When ThPdS$_2$ (space group P3m1, no. 156) is calculated with HSE06 hybrid DFT, the calculated electronic band gap is 1.82 eV.
When Mo$_4$La$_3$O$_{16}$F (space group P$\bar{1}$, no. 2) is calculated with HSE06 hybrid DFT, the calculated electronic band gap is 5.23 eV.
We ran HSE06 hybrid DFT on BaLiSbS$_3$ (space group Pbam, no. 55) and found that its calculated electronic band gap is 2.71 eV.
When RuW$_2$Ta$_3$ (space group Cmmm, no. 65) is calculated with BEEF-vdW, the calculated electronic band gap is 0.00 eV.
As measured, SrP2 (P21/c) has a band gap of 1.3 eV (UV-vis spectroscopy). When SrP$_2$ (space group P2$_1$/m, no. 11) is calculated with HSE06 hybrid DFT, the calculated electronic band gap is 0.00 eV.
We ran r2SCAN-L on CuVO3 (space group Im-3) (+0.8% biaxial strain in the (111) plane) and found that its calculated electronic band gap is 0.00 eV.
When K$_2$CsH$_2$F (space group Immm, no. 71) is calculated with HSE06 hybrid DFT, the calculated electronic band gap is 4.25 eV.
We ran r2SCAN meta-GGA on MnPd2As (space group Fm-3m) and found that its calculated electronic band gap is 0.00 eV.
When Ti3WCN2 (space group Imm2) is calculated with DFT (PBEsol), the calculated electronic band gap is 0.00 eV.
We ran HSE06 hybrid DFT on VLiNaF$_6$ (space group P312, no. 149) and found that its calculated electronic band gap is 0.00 eV.
When ScTeS (space group P$\bar{1}$, no. 2) is calculated with r2SCAN meta-GGA, the calculated electronic band gap is 0.67 eV.
When AlCu$_2$BaSe$_4$ (space group I222, no. 23) is calculated with r2SCAN+rVV10, the calculated electronic band gap is 0.00 eV.
We ran HSE06 hybrid DFT on RhSr$_4$O$_6$ (space group R$\bar{3}$c, no. 167) and found that its calculated electronic band gap is 1.47 eV.
When a (1 0 0) slab of Mg$_2$BaAs$_2$ (space group I4/mmm, no. 139) (slab thickness = 17.2 Å) is calculated with LAK, the calculated electronic band gap is 0.74 eV.
Experiment gives PtV3 (Pm-3n) a band gap of 0 eV (A15, a metal, no gap). When A15 PtV$_3$ (space group Pm$\bar{3}$n, no. 223) is calculated with PBEsol+DMFT, the calculated electronic band gap is 0.00 eV.
When ordered HfTa$_{0.5}$Nb$_{2.5}$S$_6$ (space group P1, no. 1) is calculated with LC-ωPBE, the calculated electronic band gap is 5.70 eV.
In experiments on SiC (6H, P63mc), the band gap is 3.0 eV (UV-Vis-NIR transmission). When silicon carbide (space group P$\bar{4}$m2, no. 115) is calculated with HSEsol, the calculated electronic band gap is 0.00 eV.
We ran HSE06 hybrid DFT on Ni$_2$AsSe$_2$ (space group P6$_3$/mmc, no. 194) and found that its calculated electronic band gap is 0.00 eV.
We ran r2SCAN meta-GGA on GaNi$_2$Sc$_2$ (space group Cmmm, no. 65) and found that its calculated electronic band gap is 0.00 eV.
We ran HSE06 hybrid DFT on CaAuSe$_2$O$_6$ (space group C2/c, no. 15) and found that its calculated electronic band gap is 2.33 eV.
When Ti$_5$Ba$_6$S$_{15}$F (space group C222$_1$, no. 20) is calculated with r2SCAN meta-GGA, the calculated electronic band gap is 0.33 eV.
When RuYNaH$_6$ (space group F$\bar{4}$3m, no. 216) is calculated with HSE06 hybrid DFT, the calculated electronic band gap is 3.96 eV.
We ran HSE06 hybrid DFT on AuBa$_2$Sb (space group P4/mmm, no. 123) and found that its calculated electronic band gap is 0.00 eV.
We ran HSE06 hybrid DFT on Zn$_4$Y$_8$Ba$_5$O$_{21}$ (space group I4/m, no. 87) and found that its calculated electronic band gap is 4.90 eV.